DFT results

Ca3Ir4Ge4 (Immm) / r2SCAN meta-GGA / E_hull: 44 meV atom⁻¹ / cohesive energy Ec: 5.27 eV per atom / N(EF): 0.39 per eV per atom / unenhanced Sommerfeld coefficient γ: 10.1 mJ/(mol K²) / ρ_calc: 9.10 g cm⁻³ / formation energy with SOC: -0.684 eV per atom [expt.: Ca3Ir4Ge4 (I-43m): Sommerfeld coefficient 25 mJ/(mol K²) (roughly, at low temperatures, from the heat capacity, on a polycrystal)]
monoclinic SrCaCu (C2/m, no. 12) / r2SCAN meta-GGA / E_hull: 56 meV atom⁻¹ / cohesive energy Ec: 2.61 eV per atom / N(EF): 0.73 per eV per atom / unenhanced Sommerfeld coefficient γ: 5.16 mJ/(mol K²) / ρ_calc: 3.16 g cm⁻³
Sc2Rh4InAl (P4/mmm) / r2SCAN meta-GGA / E_hull: 7 meV atom⁻¹ / cohesive energy Ec: 5.51 eV per atom / N(EF): 0.15 per eV per atom / unenhanced Sommerfeld coefficient γ: 2.88 mJ/(mol K²) / ρ_calc: 8.58 g cm⁻³
monoclinic Hf₄V₂C₃S₃ (C2/c, no. 15) / r2SCAN meta-GGA / E_hull: 80 meV atom⁻¹ / cohesive energy Ec: 6.78 eV per atom / N(EF): 0.27 per eV per atom / unenhanced Sommerfeld coefficient γ: 7.7 mJ/(mol K²) / ρ_calc: 9.43 g cm⁻³ / formation energy with SOC: -1.237 eV per atom
tetragonal Ca₃YGa₄ (P4/mmm, no. 123) / r2SCAN meta-GGA / E_hull: 69 meV atom⁻¹ / cohesive energy Ec: 3.24 eV per atom / N(EF): 0.47 per eV per atom / unenhanced Sommerfeld coefficient γ: 8.96 mJ/(mol K²) / ρ_calc: 4.25 g cm⁻³
monoclinic Fe₁₃Co₂ (C2/m, no. 12) / r2SCAN meta-GGA / E_hull: 7 meV atom⁻¹ / cohesive energy Ec: 4.74 eV per atom / N(EF): 0.67 per eV per atom / unenhanced Sommerfeld coefficient γ: 23.9 mJ/(mol K²) / ρ_calc: 8.07 g cm⁻³
Y4Mg3Ru2 (P2/m) / r2SCAN meta-GGA / E_hull: 58 meV atom⁻¹ / cohesive energy Ec: 4.01 eV per atom / N(EF): 0.68 per eV per atom / unenhanced Sommerfeld coefficient γ: 14.40 mJ/(mol K²) / ρ_calc: 4.64 g cm⁻³
BaCuOsO5 (C2/c) / r2SCAN meta-GGA / E_hull: 42 meV atom⁻¹ / cohesive energy Ec: 5.12 eV per atom / N(EF): 0.38 per eV per atom / unenhanced Sommerfeld coefficient γ: 7.04 mJ/(mol K²) / ρ_calc: 7.16 g cm⁻³ / formation energy with SOC: -1.591 eV per atom
AuSe2Br (Cm) / r²SCAN+rVV10 / E_hull: 23 meV atom⁻¹ / cohesive energy Ec: 2.79 eV per atom / N(EF): 0.04 per eV per atom / unenhanced Sommerfeld coefficient γ: 0.44 mJ/(mol K²) / ρ_calc: 7.20 g cm⁻³ / formation energy with SOC: -0.119 eV per atom
monoclinic Sr₆PtAu₂ (P2₁/c, no. 14) / r2SCAN meta-GGA / E_hull: 17 meV atom⁻¹ / cohesive energy Ec: 3.21 eV per atom / N(EF): 0.59 per eV per atom / unenhanced Sommerfeld coefficient γ: 12.60 mJ/(mol K²) / ρ_calc: 5.44 g cm⁻³ / formation energy with SOC: -0.605 eV per atom
tetragonal Cr₃Ni₁₂Ga (P4/mmm, no. 123) / r2SCAN meta-GGA / E_hull: 16 meV atom⁻¹ / cohesive energy Ec: 4.38 eV per atom / N(EF): 0.99 per eV per atom / unenhanced Sommerfeld coefficient γ: 37.3 mJ/(mol K²) / ρ_calc: 8.79 g cm⁻³
rhombohedral Na₃CoCr₃S₈ (R3̄m, no. 166) / r2SCAN meta-GGA / E_hull: 59 meV atom⁻¹ / cohesive energy Ec: 3.85 eV per atom / N(EF): 0.41 per eV per atom / unenhanced Sommerfeld coefficient γ: 14.4 mJ/(mol K²) / ρ_calc: 3.25 g cm⁻³
tetragonal BaFeGe₃ (I4mm, no. 107) / r2SCAN meta-GGA / E_hull: 180 meV atom⁻¹ / cohesive energy Ec: 3.89 eV per atom / N(EF): 0.37 per eV per atom / unenhanced Sommerfeld coefficient γ: 4.40 mJ/(mol K²) / ρ_calc: 6.39 g cm⁻³
MoPd6Au (P4/mmm) / r2SCAN meta-GGA / E_hull: 0.0 meV atom⁻¹ / cohesive energy Ec: 4.31 eV per atom / N(EF): 0.48 per eV per atom / unenhanced Sommerfeld coefficient γ: 9.12 mJ/(mol K²) / ρ_calc: 12.72 g cm⁻³ / formation energy with SOC: -0.103 eV per atom
tetragonal Sc₂FeAlC (P4/mmm, no. 123) / r2SCAN meta-GGA / E_hull: 92 meV atom⁻¹ / cohesive energy Ec: 5.24 eV per atom / N(EF): 0.39 per eV per atom / unenhanced Sommerfeld coefficient γ: 4.60 mJ/(mol K²) / ρ_calc: 3.95 g cm⁻³
tetragonal MoMn₂PtN (P4/mmm, no. 123) / r2SCAN meta-GGA / E_hull: 139 meV atom⁻¹ / cohesive energy Ec: 4.97 eV per atom / N(EF): 0.71 per eV per atom / unenhanced Sommerfeld coefficient γ: 8.35 mJ/(mol K²) / ρ_calc: 10.67 g cm⁻³ / formation energy with SOC: -0.451 eV per atom